Simulation summary

As measured, Eu2O3 (C2/m) has a heat capacity of 122.2 J/(mol K) (monoclinic, 298 K). We ran r2SCAN on monoclinic dieuropium trioxide (Eu2O3) and found that its C_V,m at 50 K is 23.5 J/(mol K), its C_V,m at 100 K is 54.0 J/(mol K), its C_V,m at 200 K is 91.5 J/(mol K), its C_V,m at 298 K is 107.0 J/(mol K), its C_V,m at 600 K is 120.0 J/(mol K) and its C_V,m at 1000 K is 123.0 J/(mol K).
When trigonal Ba3Ta2VO9 in P-3m1 is calculated with r2SCAN+U, the C_V,m at 50 K is 60 J/(mol K), the C_V,m at 100 K is 146 J/(mol K), the C_V,m at 200 K is 252 J/(mol K), the C_V,m at 298 K is 303 J/(mol K), the C_V,m at 600 K is 352 J/(mol K) and the C_V,m at 1000 K is 366 J/(mol K).
When V3Si (Pm-3n) is measured, the heat capacity is 90.8 J/(mol K) (298.15 K). When cubic trivanadium silicide (V3Si) is calculated with r2SCAN, the C_V,m at 50 K is 10.8 J/(mol K), the C_V,m at 100 K is 44.0 J/(mol K), the C_V,m at 200 K is 78.0 J/(mol K), the C_V,m at 298 K is 88.8 J/(mol K), the C_V,m at 600 K is 96.8 J/(mol K) and the C_V,m at 1000 K is 98.8 J/(mol K).
When MgMn2(PO4)2 in P-1 is calculated with r2SCAN+U, the C_V,m at 50 K is 31 J/(mol K), the C_V,m at 100 K is 90 J/(mol K), the C_V,m at 200 K is 170 J/(mol K), the C_V,m at 298 K is 218 J/(mol K), the C_V,m at 600 K is 283 J/(mol K) and the C_V,m at 1000 K is 308 J/(mol K).
Experimentally, CdBr2 (R-3m) has a heat capacity of 76.7 J/(mol K) (298 K). When CdCl2-type cadmium dibromide (CdBr2) in R-3m is calculated with r2SCAN+rVV10, the C_V,m at 50 K is 38.7 J/(mol K), the C_V,m at 100 K is 61.2 J/(mol K), the C_V,m at 200 K is 70.8 J/(mol K), the C_V,m at 298 K is 72.9 J/(mol K), the C_V,m at 600 K is 74.4 J/(mol K) and the C_V,m at 1000 K is 74.7 J/(mol K).
When orthorhombic vanadium(V) fluoride (VF5) in Pnma is calculated with r2SCAN+rVV10, the C_V,m at 50 K is 29.4 J/(mol K), the C_V,m at 100 K is 59.4 J/(mol K), the C_V,m at 200 K is 96.0 J/(mol K), the C_V,m at 298 K is 115.8 J/(mol K), the C_V,m at 600 K is 138.6 J/(mol K) and the C_V,m at 1000 K is 145.2 J/(mol K).
We ran r2SCAN+rVV10 on monoclinic ordered GeSe1.5S0.5 in Cm and found that its C_V,m at 50 K is 27.3 J/(mol K), its C_V,m at 100 K is 45.9 J/(mol K), its C_V,m at 200 K is 63.3 J/(mol K), its C_V,m at 298 K is 69.0 J/(mol K), its C_V,m at 600 K is 73.2 J/(mol K) and its C_V,m at 1000 K is 74.4 J/(mol K).
In experiments on Dy2O3 (Ia-3), the heat capacity is 116.3 J/(mol K) (298.15 K, evaluated compilation). We ran r2SCAN on Dy2O3 in Ia-3 and found that its C_V,m at 50 K is 18.5 J/(mol K), its C_V,m at 100 K is 45.0 J/(mol K), its C_V,m at 200 K is 83.5 J/(mol K), its C_V,m at 298 K is 101.5 J/(mol K), its C_V,m at 600 K is 118.0 J/(mol K) and its C_V,m at 1000 K is 122.0 J/(mol K).
We ran r2SCAN on rhombohedral MgSnSe2 in R-3m and found that its C_V,m at 50 K is 46.8 J/(mol K), its C_V,m at 100 K is 77.6 J/(mol K), its C_V,m at 200 K is 93.2 J/(mol K), its C_V,m at 298 K is 96.8 J/(mol K), its C_V,m at 600 K is 98.8 J/(mol K) and its C_V,m at 1000 K is 99.6 J/(mol K).
When trigonal ZnPtF6 in P-31c is calculated with r2SCAN, the C_V,m at 50 K is 31.2 J/(mol K), the C_V,m at 100 K is 79.2 J/(mol K), the C_V,m at 200 K is 136.0 J/(mol K), the C_V,m at 298 K is 163.2 J/(mol K), the C_V,m at 600 K is 188.8 J/(mol K) and the C_V,m at 1000 K is 195.2 J/(mol K).
When CrOCl in Pmmn is calculated with r2SCAN+U+rVV10, the C_V,m at 50 K is 8.4 J/(mol K), the C_V,m at 100 K is 23.4 J/(mol K), the C_V,m at 200 K is 47.1 J/(mol K), the C_V,m at 298 K is 59.1 J/(mol K), the C_V,m at 600 K is 70.2 J/(mol K) and the C_V,m at 1000 K is 73.2 J/(mol K).
In experiments on KClO3 (P21/m), the heat capacity is 23.96 cal/(mol K) (298 K). When monoclinic potassium chlorate(V) (KClO3) is calculated with r2SCAN, the C_V,m at 50 K is 37.0 J/(mol K), the C_V,m at 100 K is 61.5 J/(mol K), the C_V,m at 200 K is 80.5 J/(mol K), the C_V,m at 298 K is 93.0 J/(mol K), the C_V,m at 600 K is 112.5 J/(mol K) and the C_V,m at 1000 K is 119.5 J/(mol K).
When monoclinic Cd2As3I in C2/c is calculated with r2SCAN+rVV10, the C_V,m at 50 K is 69.0 J/(mol K), the C_V,m at 100 K is 109.8 J/(mol K), the C_V,m at 200 K is 136.2 J/(mol K), the C_V,m at 298 K is 143.4 J/(mol K), the C_V,m at 600 K is 148.2 J/(mol K) and the C_V,m at 1000 K is 148.8 J/(mol K).
We ran r2SCAN on tetragonal PtGaTaO6 in P4_2nm and found that its C_V,m at 50 K is 21.6 J/(mol K), its C_V,m at 100 K is 63.0 J/(mol K), its C_V,m at 200 K is 126.9 J/(mol K), its C_V,m at 298 K is 163.8 J/(mol K), its C_V,m at 600 K is 205.2 J/(mol K) and its C_V,m at 1000 K is 216.9 J/(mol K).
We ran r2SCAN on triclinic CeHf3O8 in P-1 and found that its C_V,m at 50 K is 38 J/(mol K), its C_V,m at 100 K is 98 J/(mol K), its C_V,m at 200 K is 186 J/(mol K), its C_V,m at 298 K is 233 J/(mol K), its C_V,m at 600 K is 278 J/(mol K) and its C_V,m at 1000 K is 292 J/(mol K).
When rhombohedral GaCr(BO3)2 in R-3 is calculated with r2SCAN+U, the C_V,m at 50 K is 7 J/(mol K), the C_V,m at 100 K is 39 J/(mol K), the C_V,m at 200 K is 106 J/(mol K), the C_V,m at 298 K is 148 J/(mol K), the C_V,m at 600 K is 208 J/(mol K) and the C_V,m at 1000 K is 232 J/(mol K).
When tetragonal AgCuGa2Se4 in I-4 is calculated with r2SCAN, the C_V,m at 50 K is 74.4 J/(mol K), the C_V,m at 100 K is 137.6 J/(mol K), the C_V,m at 200 K is 179.2 J/(mol K), the C_V,m at 298 K is 189.6 J/(mol K), the C_V,m at 600 K is 196.8 J/(mol K) and the C_V,m at 1000 K is 198.4 J/(mol K).
When monoclinic Ca2LaInSe4 in P2/m is calculated with r2SCAN+rVV10, the C_V,m at 50 K is 88.0 J/(mol K), the C_V,m at 100 K is 154.4 J/(mol K), the C_V,m at 200 K is 186.4 J/(mol K), the C_V,m at 298 K is 193.6 J/(mol K), the C_V,m at 600 K is 197.6 J/(mol K) and the C_V,m at 1000 K is 199.2 J/(mol K).
We ran r2SCAN on orthorhombic Ba2VS3F2 in Pnma and found that its C_V,m at 50 K is 56.0 J/(mol K), its C_V,m at 100 K is 116.8 J/(mol K), its C_V,m at 200 K is 166.4 J/(mol K), its C_V,m at 298 K is 182.4 J/(mol K), its C_V,m at 600 K is 195.2 J/(mol K) and its C_V,m at 1000 K is 197.6 J/(mol K).
When triclinic Na6Be8O11 in P-1 is calculated with r2SCAN, the C_V,m at 50 K is 60 J/(mol K), the C_V,m at 100 K is 160 J/(mol K), the C_V,m at 200 K is 310 J/(mol K), the C_V,m at 298 K is 410 J/(mol K), the C_V,m at 600 K is 545 J/(mol K) and the C_V,m at 1000 K is 592 J/(mol K).
In the lab, CaB2O4 (Pbcn) shows a heat capacity of 104.4 J/(mol K) (300 K). When orthorhombic calcium metaborate (CaB2O4) in Pbcn is calculated with r2SCAN, the C_V,m at 50 K is 15.4 J/(mol K), the C_V,m at 100 K is 44.1 J/(mol K), the C_V,m at 200 K is 79.8 J/(mol K), the C_V,m at 298 K is 102.9 J/(mol K), the C_V,m at 600 K is 142.1 J/(mol K) and the C_V,m at 1000 K is 160.3 J/(mol K).
We ran r2SCAN+rVV10 on Ba2Cu2Te2S in C2/m and found that its C_V,m at 50 K is 91.0 J/(mol K), its C_V,m at 100 K is 139.3 J/(mol K), its C_V,m at 200 K is 163.8 J/(mol K), its C_V,m at 298 K is 169.4 J/(mol K), its C_V,m at 600 K is 173.6 J/(mol K) and its C_V,m at 1000 K is 174.3 J/(mol K).
We ran r2SCAN on orthorhombic CaMg2Se3 in Immm and found that its C_V,m at 50 K is 45.0 J/(mol K), its C_V,m at 100 K is 99.0 J/(mol K), its C_V,m at 200 K is 133.2 J/(mol K), its C_V,m at 298 K is 141.6 J/(mol K), its C_V,m at 600 K is 147.6 J/(mol K) and its C_V,m at 1000 K is 148.8 J/(mol K).
We ran r2SCAN+rVV10 on hexagonal Nb3Te4 in P6_3/m and found that its C_V,m at 50 K is 58.8 J/(mol K), its C_V,m at 100 K is 120.4 J/(mol K), its C_V,m at 200 K is 157.5 J/(mol K), its C_V,m at 298 K is 166.6 J/(mol K), its C_V,m at 600 K is 172.2 J/(mol K) and its C_V,m at 1000 K is 173.6 J/(mol K).